## perovskite CoInO<sub>3</sub> in Pnma, No. 62
PBE results
density: 7.26 g/cm³
energy above competing phases: 115 meV/atom
cohesive energy: 4.53 eV/atom

## ordered Ga<sub>0.5</sub>Al<sub>0.5</sub>P in P-4m2, No. 115
r2SCAN results
volume: 20.4 Å³/atom

## KP<sub>5</sub> in Imm2, No. 44
r2SCAN results
volume: 29.2 Å³/atom

## LaCd<sub>2</sub>Si<sub>2</sub> in I4/mmm, No. 139
r2SCAN results
density: 6.12 g/cm³
states at Fermi level: 0.38 per eV per atom

## HO–Si–CH<sub>2</sub>–Si–F dimer under +1.5% strain
Quantum ESPRESSO (PBE, equivalent core) results
O 1s shift: -0.49 eV
Si 2p shift of the right atom: 1.38 eV

## NaF in P6<sub>3</sub>/mmc, No. 194
the RPA on the volume (on PBEsol's orbitals) results
volume by the RPA: 12.38 Å³ per atom
experiment: NaF (Fm-3m): volume 12.44 Å³/atom (303 K, diffraction)

## Pb3CdTe4 in R-3m
PBEsol results
density: 8.148 g/cm³
mean distance to the nearest neighbour: 3.142 Å
lattice constant a: 4.483 Å
lattice constant c: 43.72 Å
mean distance from the Te site to its 6 nearest neighbours: 3.167 Å

## KLiTe in P63/mmc
r²SCAN+rVV10 results
shear modulus: 15 GPa
Young's modulus: 37 GPa

## (SCl<sub>3</sub>)(ICl<sub>4</sub>) in Cm, No. 8
r²SCAN+D4 results
density: 2.47 g/cm³
energy above competing phases: 23 meV/atom

## BaCuB<sub>2</sub>O<sub>5</sub> in C2, No. 5
PBE+D3 results
largest spin moment on one atom: 0.600 μB

## MnFeRhCl6 in P21212
r²SCAN+rVV10 results
formation energy: -1.14 eV/atom

## HT-CoLiO2
PBEsol results
volume: 7.9 Å³/atom
experiment: volume 8.06 Å³/atom (diffraction)

## Cs<sub>2</sub>Ag<sub>2</sub>TiTe<sub>4</sub> in P4<sub>2</sub>/nnm, No. 134
PBE results
volume: 37.4 Å³/atom

## W<sub>3</sub>TeSe<sub>5</sub> in C2/m, No. 12
r²SCAN+rVV10 results
density: 9.18 g/cm³
energy above competing phases: 16 meV/atom
cohesive energy: 5.09 eV/atom

## fluorite-type SrCl2 in Fm-3m, at 3 GPa
PBEsol results
calculated smallest direct gap: 5.277 eV
experiment: SrCl2 (Fm-3m) at ambient pressure: band gap 7.5 eV (Cl K and L2)

## ThBiPo in P4/nmm, No. 129
anisotropic Eliashberg theory in PBEsol results
superconducting temperature by anisotropic Eliashberg theory: 0.0 K

## SrRhSi<sub>3</sub> in I4mm, No. 107, spin polarisation off
PBE results
formation energy: -0.60 eV/atom

## 1T-NiTe2 in P-3m1
r²SCAN+rVV10 results
density: 7.68 g/cm³
cohesive energy: 3.55 eV/atom
states at Fermi level: 0.52 per eV per atom
experiment: density 7.575 g/cm³ (hexagonal, 300 K)

## KCrF<sub>4</sub> in P4/mbm, No. 127
r2SCAN results
magnetisation μ0M in r2SCAN: 0.00 T

## Li4RuIrO6 in C2, +2.4% biaxial strain in the (010) plane
PBE results
largest spin moment on one atom: 1.663 μB
energy relative to the unstrained cell: 5.135 meV/atom
mean in-plane stress, positive in tension: 3.964 GPa

## Li<sub>2</sub>CrO<sub>2</sub> in Immm, No. 71
r²SCAN+rVV10 results
density: 3.29 g/cm³
cohesive energy: 4.58 eV/atom

## β-GaS in P63/mmc, sheet, 1 layer
PBE+D3(BJ) results
cleavage energy: 0.28 J/m2

## Ba<sub>2</sub>MnTeO<sub>6</sub> in Fm-3m, No. 225
PBE results
volume: 14.1 Å³/atom
experiment: volume 13.82 Å³/atom (2 K, diffraction)

## Ag<sub>2</sub>Zr<sub>5</sub>Se<sub>11</sub> in C2/m, No. 12
HSE06 results
calculated band gap: 0.98 eV